{"compound": "Cu₂ZnGeTe₂Se₂", "space_group": "P1", "method": "hybrid DFT (HSE06)", "computed VBM–CBM gap [eV]": 0.99}
{"compound": "K2PdS2", "space_group": "Immm", "method": "hybrid DFT (HSE06)", "computed VBM–CBM gap [eV]": 2.26}
{"compound": "K₃Tl₂InI₆", "space_group": "Cm", "method": "WC", "computed VBM–CBM gap [eV]": 2.46}
{"compound": "Cs2LiNiBr6", "space_group": "P-3m1", "method": "hybrid DFT (HSE06)", "computed VBM–CBM gap [eV]": 0.00}
{"compound": "CdHgO₂", "space_group": "P4/nmm", "method": "DFT (LDA)", "computed VBM–CBM gap [eV]": 0.00}
{"compound": "TiPdGe", "space_group": "Pnma", "method": "hybrid DFT (HSE06)", "computed VBM–CBM gap [eV]": 0.00}
{"compound": "zinc orthosilicate phase II", "method": "hybrid DFT (HSE06)", "computed VBM–CBM gap [eV]": 4.74, "experimental value": "Zn2SiO4 (willemite, R-3): band gap 5.4 eV"}
{"compound": "In₂BiSb₃Te₂", "space_group": "P1", "method": "hybrid DFT (HSE06)", "computed VBM–CBM gap [eV]": 0.00}
{"compound": "AgTeF₆", "space_group": "Fm3̄m", "method": "r2SCAN+D3(BJ)", "computed VBM–CBM gap [eV]": 0.00}
{"compound": "Rb₄Mg₄Bi₃As", "space_group": "I4mm", "method": "hybrid DFT (HSE06)", "computed VBM–CBM gap [eV]": 0.98}
{"compound": "K₂NaInSb₂", "space_group": "Cmce", "method": "hybrid DFT (HSE06)", "computed VBM–CBM gap [eV]": 1.27}
{"compound": "SrNi₂Ge", "space_group": "Pmmn", "method": "DFT (r2SCAN)", "computed VBM–CBM gap [eV]": 0.00}
{"compound": "ZnTa2O6", "space_group": "P42/mnm", "system": "+1.5% uniaxial strain along [001]", "method": "DD-r2SCANH", "computed VBM–CBM gap [eV]": 5.02, "experimental value": "unstrained ZnTa2O6 (Pbcn): band gap 4.36 eV"}
{"compound": "AlCr₂VO₆", "space_group": "R3", "method": "hybrid DFT (HSE06)", "computed VBM–CBM gap [eV]": 3.13}
{"compound": "K2TlUBr8", "space_group": "P2/m", "method": "hybrid DFT (HSE06)", "computed VBM–CBM gap [eV]": 0.88}
{"compound": "PbHg4S3Se2", "space_group": "Imm2", "method": "hybrid DFT (HSE06)", "computed VBM–CBM gap [eV]": 0.73}
{"compound": "Li3TaO4", "space_group": "Pmn21", "method": "SCAN+rVV10", "computed VBM–CBM gap [eV]": 5.94, "experimental value": "Li3TaO4 (alloy, Fm-3m): band gap 4.65 eV"}
{"compound": "Li2CuN", "space_group": "P-3m1", "method": "hybrid DFT (HSE06)", "computed VBM–CBM gap [eV]": 0.45}
{"compound": "Sc₂S", "space_group": "P4/nmm", "system": "(100)-plane biaxial strain: +1.5%, cell clamped out of plane", "method": "r2SCAN+D3(BJ)", "computed VBM–CBM gap [eV]": 0.00}
{"compound": "CoIn6Bi2", "space_group": "P-62m", "method": "DFT (LDA)", "computed VBM–CBM gap [eV]": 0.00}
{"compound": "InAl₅As₃P₃", "space_group": "P3m1", "system": "uniaxially strained by -1.5% along [112̄0]", "method": "GLLB-SC", "computed VBM–CBM gap [eV]": 1.18}
{"compound": "Sc₅GeTe₅", "space_group": "C2/m", "method": "r2SCAN+rVV10", "computed VBM–CBM gap [eV]": 0.00}
{"compound": "Y₄Cu₃Ir", "space_group": "Im3̄m", "method": "DFT-PBEsol", "computed VBM–CBM gap [eV]": 0.00}
{"compound": "BaCa₂O₃", "space_group": "P3̄m1", "method": "DD-r2SCANH with spin-orbit coupling", "computed VBM–CBM gap [eV]": 4.97}
{"compound": "TaPt₃", "space_group": "Fm3̄m", "system": "cell parameters taken from TaCu₃", "method": "hybrid DFT (HSE06)", "computed VBM–CBM gap [eV]": 0.00}
{"compound": "SnSSe", "system": "sheet", "method": "HSE06@PBE", "computed VBM–CBM gap [eV]": 1.70}
{"compound": "K₂Li₄BiSb", "space_group": "Pmm2", "method": "hybrid DFT (HSE06)", "computed VBM–CBM gap [eV]": 1.09}
{"compound": "PtSSe", "space_group": "R-3m", "method": "HSE06+D3", "computed VBM–CBM gap [eV]": 0.89}
{"compound": "Ag₂ZnSiS₄", "space_group": "Pmn2₁", "method": "GW (G0W0@r2SCAN)", "computed VBM–CBM gap [eV]": 2.74, "experimental value": "Ag2ZnSiS4 (Pc): optical gap 3.28 eV"}
{"compound": "Sr₂ZnO₃", "space_group": "Pnma", "system": "ε_biax = +1% in the (100) plane", "method": "hybrid DFT (HSE06)", "computed VBM–CBM gap [eV]": 4.22}
{"compound": "Sr3Ge7Si5O27", "space_group": "P1", "method": "hybrid DFT (HSE06)", "computed VBM–CBM gap [eV]": 5.67}
{"compound": "Mn₃Ga₂O₈", "space_group": "C2/m", "method": "r2SCAN+U", "computed VBM–CBM gap [eV]": 1.65}